DFT results

r²SCAN run on MoInO4 (Cmmm) (remark: the magnetic order is undecided) finished: highest magnetic moment on any atom = 0.54 Bohr magnetons, magnetic polarization J = 0.16 T, energy by which FM order is favored over the best competing order = 1 meV per magnetic atom
r²SCAN run on mullite-type Fe4Bi2O9 finished: highest magnetic moment on any atom = 3.82 Bohr magnetons, magnetic polarization J = 0.00 T, energy by which FM order is favored over the best competing order = -284 meV per magnetic atom; vs measured: ordered moment = 3.73 μB (single crystal, for Fe, 15 K, single-crystal neutron diffraction)
r²SCAN run on MoHf3 (Fm-3m) finished: highest magnetic moment on any atom = 0.43 Bohr magnetons, magnetic polarization J = 0.14 T, magnitude of the spin polarization at the Fermi level = 15 %
r²SCAN+U run on Al2In2FeO6N (P63mc) finished: highest magnetic moment on any atom = 3.65 Bohr magnetons, magnetic polarization J = 0.00 T, energy by which FM order is favored over the best competing order = -400 meV per magnetic atom
r²SCAN+U+rVV10 run on Co2ClF3 (R-3m) finished: highest magnetic moment on any atom = 2.51 Bohr magnetons, magnetic polarization J = 0.00 T, energy by which FM order is favored over the best competing order = -52 meV per magnetic atom
r²SCAN+U run on Li2Mn3F8 (P-1) finished: highest magnetic moment on any atom = 4.22 Bohr magnetons, magnetic polarization J = 0.38 T, energy by which FM order is favored over the best competing order = -14 meV per magnetic atom
r²SCAN run on GaRuO3 (C2/m) (remark: the magnetic order is undecided) finished: highest magnetic moment on any atom = 0.68 Bohr magnetons, magnetic polarization J = 0.00 T, energy by which FM order is favored over the best competing order = -1 meV per magnetic atom
r²SCAN+U run on V3Si2O8 (Pc) finished: highest magnetic moment on any atom = 1.94 Bohr magnetons, magnetic polarization J = 0.00 T, energy by which FM order is favored over the best competing order = -93 meV per magnetic atom
r²SCAN run on ScZr2Bi (Cmcm) finished: highest magnetic moment on any atom = 0.46 Bohr magnetons, magnetic polarization J = 0.00 T, magnitude of the spin polarization at the Fermi level = 0.00 %, energy by which FM order is favored over the best competing order = -10.6 meV per magnetic atom
r²SCAN run on Cu4Pd3Co (Im-3m) (remark: the magnetic order is undecided) finished: highest magnetic moment on any atom = 1.97 Bohr magnetons, magnetic polarization J = 0.00 T, magnitude of the spin polarization at the Fermi level = 0.00 %, energy by which FM order is favored over the best competing order = -3 meV per magnetic atom
r²SCAN run on Al2Mn2WSi4 (I4/mmm) finished: highest magnetic moment on any atom = 0.24 Bohr magnetons, magnetic polarization J = 0.00 T, magnitude of the spin polarization at the Fermi level = 0.00 %, energy by which FM order is favored over the best competing order = -203 meV per magnetic atom
r²SCAN run on MnSrSbO6 (P312) finished: highest magnetic moment on any atom = 2.00 Bohr magnetons, magnetic polarization J = 0.19 T, energy by which FM order is favored over the best competing order = 14 meV per magnetic atom